In experiments on EuIr2Si2 (I4/mmm), the volume is 16.78 Å³/atom (diffraction).
Task: estimate the r2SCAN+rVV10 result for EuIr$_2$Si$_2$ (space group I4/mmm).
Answer: volume per atom 16.9 Å³ per atom

Q: What does DFT-r2SCAN give for Hf$_3$Nb$_3$N$_4$O$_6$ (space group Amm2)?
A: The volume per atom is 13.4 Å³ per atom.

In the lab, Co2FeGa (Fm-3m) shows a volume of 11.80 Å³/atom (diffraction).
Q: What does DFT-r2SCAN give for Co$_2$FeGa (space group P4/mmm)?
A: The volume per atom is 11.5 Å³ per atom.

Task: estimate the r2SCAN+U result for Ni$_2$Sn$_3$O$_8$ (space group R-3m).
Answer: volume per atom 12.6 Å³ per atom